Computed values

orthorhombic AsGeTe (space group Pnna) was studied in r2SCAN+rVV10, where its average Bader charge of Ge equals 0.42 e, its average Bader charge of As equals -0.17 e and its average Bader charge of Te equals -0.25 e. monoclinic Hf2Pd3 (space group C2/m) was studied in DFT (r2SCAN), where its total DOS at the Fermi energy calculated with SOC equals 0.44 per eV per atom. monoclinic tungsten violet oxide was studied in revPBE+D3, where its net spin moment equals 0.00 μ_B/atom. Within DFT (LDA), rhombohedral Bi2SSc2Te5 (space group R3m) is found to have a calculated energy band gap of 0.65 eV. Within DFT (LDA), tetragonal LiNaO4Se (space group I-4) (remark: doubtful: it relaxed to a cell whose proportions differ from the given one's by over 8%) is found to have an elastic tensor component C13 of 31.88 GPa, an elastic tensor component C33 of 32.05 GPa, an elastic tensor component C44 of 3.88 GPa, a Poisson's ratio νH in the Hill approximation of 0.429, a polycrystalline longitudinal sound velocity of 3.845 km s⁻¹ and a vt (polycrystal) of 1.352 km s⁻¹. Within DFT (r2SCAN), orthorhombic Ag2AsNb3S6 (space group Amm2) is found to have a CIELAB lightness L* of 68, a CIELAB red-green coordinate a* of 2, a b* coordinate in CIELAB colour space of -6 and a CIELAB chroma of 6. tetragonal F8K2NaPu (space group I4/mmm) was studied in hybrid DFT (HSE06), where its calculated energy band gap equals 3.67 eV. orthorhombic Co8GeNi (space group Cmmm) was studied in DFT (r2SCAN), where its incompressibility equals 190 GPa. Within r2SCAN with HSE06 band edges, substitutional Sc on the Mg site in orthorhombic Cs4H10Mg3 (space group Cmce) (site 8f at 0 0.12 0.84, in equilibrium with the phases into which the crystal would decompose) (remark: further charges may be stable) is found to have a defect formation energy ΔHD,q (q = +1, EF = EV) of -1.76 eV, a defect formation energy ΔHD,q (q = 0, EF = EV) of 1.17 eV, a defect formation energy ΔHD,q (q = -1, EF = EV) of 5.37 eV and a defect formation energy ΔHD,q (q = -2, EF = EV) of 10.26 eV. Within HSE06 + spin-orbit coupling, HgAs2 (space group P-3m1) is found to have an intrinsic thermopower at 300 K of -71 μV/K, an intrinsic thermopower at 600 K of -70 μV/K and an intrinsic thermopower at 900 K of -76 μV/K. tetragonal Cu3Mg4Ru (space group P4/mmm) was studied in hybrid DFT (HSE06), where its formation energy per atom equals -0.08 eV/atom. Within DFT (r2SCAN), monoclinic AgAu2Pt (space group Cm) is found to have an optical absorption per unit volume of a small spherical particle in water between 400 and 700 nm of 21 μm²/μm³ and an optical absorption per unit volume of a small spherical particle in water between 700 and 1350 nm of 4.9 μm²/μm³. orthorhombic As2CsNaPt (space group Cmcm) was studied in hybrid DFT (HSE06), where its calculated smallest valence-to-conduction band separation at the same k-point equals 1.18 eV, its calculated band gap with SOC equals 0.91 eV and its calculated direct band gap with SOC equals 1.15 eV. Within DFT-PBEsol, tetragonal NTiV2 (space group P4/nmm) (remark: without LO-TO splitting) is found to have a highest phonon wavenumber at q = 0 (without LO–TO splitting) of 638 1/cm. Within hybrid DFT (HSE06), substitutional Cl on the O site in palmierite (potassium lead sulfate) (site 6c at 0 0 0.33) is found to have a (1−/1+) thermodynamic transition level above the valence band edge of 3.02 eV and a (1−/1+) thermodynamic transition level below the conduction band edge of 3.05 eV. tetragonal Al2FeIr2NiTi2 (space group P-4m2) was studied in DFT (r2SCAN), where its average Bader charge of Ti equals 1.50 e, its average Bader charge of Fe equals -0.59 e, its average Bader charge of Ni equals -0.72 e, its average Bader charge of Ir equals -2.81 e and its average Bader charge of Al equals 1.97 e. Within DFT-PBEsol, tetragonal AuBr4Cs5 (space group I4/mmm) is found to have an average volume per atom of 46.3 Å3/atom. Within DFT (r2SCAN), orthorhombic Al2CuGa (space group Cmcm) is found to have a width of the hyperbolic frequency range of 0.00 eV and an average interband contribution to Im(ε) in the 800–2500 nm range of 60. Y2Rh4Zn2B (space group I4/mmm) was studied in DFT (r2SCAN), where its average volume per atom equals 15.5 Å3/atom. Within DFT (r2SCAN), rhombohedral N3PPu3 (space group R-3) is found to have a per-atom electron population of the occupied Pu(6d) states of 1.8, a mean energy of the filled plutonium 6d states measured from the valence band edge of -3.12 eV, a per-atom electron population of the occupied Pu(5f) states of 5.0, a mean energy of the filled plutonium 5f states measured from the valence band edge of -1.36 eV, a per-atom electron population of the occupied P(3p) states of 3.5 and a mean energy of the filled phosphorus 3p states measured from the valence band edge of -1.71 eV. langasite-type Ge2La3O14SbZn3 was studied in DFT (r2SCAN), where its E above hull equals 3 meV atom⁻¹, its cohesive energy of the solid equals 5.32 eV/atom, its calculated density equals 5.83 g/cm³ and its SOC-corrected formation energy equals -2.440 eV/atom. Within r2SCAN+rVV10, P63/mmc Tc(0001) on P63/mmc Os(0001) is found to have a work of separation W_sep of 6.53 J m-2, a minimum distance across the interface d_min of 2.70 Å and a contact potential difference (CPD) of -0.700 eV. Within r2SCAN + spin-orbit coupling, p-type conduction in orthorhombic AgBaS3Y (space group Cmcm) is found to have a thermoelectric power (TEP) at 600 K with doping of 1e+18 per cubic centimetre of 637 μV/K, a thermoelectric power (TEP) at 600 K with doping of 1e+19 per cubic centimetre of 441 μV/K, a thermoelectric power (TEP) at 600 K with doping of 1e+20 per cubic centimetre of 257 μV/K and a thermoelectric power (TEP) at 600 K with doping of 1e+21 per cubic centimetre of 113 μV/K. monoclinic CuMg3S2Te2 (space group C2) was studied in TM, where its density of electronic states g(E) within roughly 0.4 eV on either side of the Fermi level equals 0.454 states/eV per atom. rhombohedral Al2B2GaSb5 (space group R3m) (-1.5% uniaxial strain along [0001]) was studied in vdW-DF2, where its energy relative to the unstrained structure equals 2.072 meV atom⁻¹ and its uniaxial stress (tension positive) equals -1.613 GPa. Rb2AgI (space group P4/mmm) (element: Ag) was studied in r2SCAN+rVV10, harmonic, where its one-dimensional root-mean-square displacement of silver at 298 K from dispersion-corrected r2SCAN equals 0.251 Å. BaNb3O8 (space group P21/m) was studied in PBEsol+DMFT, where its calculated energy band gap equals 0.00 eV. Within hybrid DFT (HSE06), monoclinic Cs8SSeTe2 (space group P2/m) (on the lattice of Rb8SeSTe2) is found to have a conduction-band effective mass of 0.33 m_0. orthorhombic hafnia (space group Pmn2_1) (+1.12% shear strain between [100] and [010]) was studied in HISS+SOC, where its calculated minimum direct band gap equals 6.523 eV. When unstrained HfO2 (monoclinic, P21/c) is measured, the smallest direct gap is 5.61 eV (powder, 300 K, diffuse reflectance). cubic Hg4NaSbTe3 (space group P-43m) was studied in r2SCAN+rVV10, where its incompressibility equals 40 GPa. tetragonal Au2Er2Sn (space group P4_2/mnm) was studied in DFT (r2SCAN), where its average volume per atom equals 22.5 Å3/atom. When Au2Er2Sn (P42/mnm) is measured, the volume is 22.39 Å³/atom (diffraction). Neutral F at an interstitial site in tetragonal beryllium hydride (space group I-42d) (48-atom cell, from the pure elements) was studied in DFT-PBEsol, where its ΔEf equals -2.21 eV.